Computed values

- Ni3In7 with 1 of 6 Ni atoms replaced by Pd: r²SCAN volume change on formation from the elements -9.50 %, Δ_fH -0.2277 eV/atom, E_hull (compound itself excluded from the hull) 0.0018 eV/atom
- intermetallic Y6Ru5Pd in Immm: r²SCAN distance to the convex hull 22 meV per atom, cohesive energy E_c 5.44 eV per atom, total density of states (TDOS) at E_F 0.53 per eV per atom, unenhanced Sommerfeld coefficient γ 14.9 mJ/(mol K²), mass per unit volume 8.01 g/cm^3
- silver scandium zirconium sulfide (Ag2Sc2ZrS6) in P-31m: r²SCAN isochoric molar heat capacity at 50 K 74 J/(mol K), isochoric molar heat capacity at 100 K 153 J/(mol K), isochoric molar heat capacity at 200 K 229 J/(mol K), isochoric molar heat capacity at 298 K 252 J/(mol K), isochoric molar heat capacity at 600 K 268 J/(mol K), isochoric molar heat capacity at 1000 K 272 J/(mol K)
- Sc4AgAl3 in P4/mmm: r²SCAN distance to the convex hull 10 meV per atom, cohesive energy E_c 4.14 eV per atom, total density of states (TDOS) at E_F 0.71 per eV per atom, unenhanced Sommerfeld coefficient γ 13.28 mJ/(mol K²), mass per unit volume 3.93 g/cm^3
- A15 Ti3Ir in Pm-3n, +1.5% uniaxial strain along [110]: PBEsol+DMFT Sommerfeld coefficient γ 13.088 mJ/(mol K²); vs experiment: Ti3Ir (Pm-3n): Sommerfeld coefficient = 22.48 mJ/(mol K²) (from the heat capacity, on a polycrystal)
- SnV4Te8 in F-43m: r²SCAN+rVV10 distance to the convex hull 49 meV per atom, cohesive energy E_c 3.80 eV per atom, total density of states (TDOS) at E_F 0.38 per eV per atom, unenhanced Sommerfeld coefficient γ 11.8 mJ/(mol K²), mass per unit volume 6.20 g/cm^3, SOC-corrected formation energy -0.465 eV per atom
- TaTiW in Imma, on the lattice of ZrTiW: PBEsol+DMFT Sommerfeld coefficient γ 8.562 mJ/(mol K²)
- intermetallic ScPdCuAu in F-43m: r²SCAN distance to the convex hull 121 meV per atom, cohesive energy E_c 4.43 eV per atom, total density of states (TDOS) at E_F 0.47 per eV per atom, unenhanced Sommerfeld coefficient γ 4.40 mJ/(mol K²), mass per unit volume 10.64 g/cm^3, SOC-corrected formation energy -0.582 eV per atom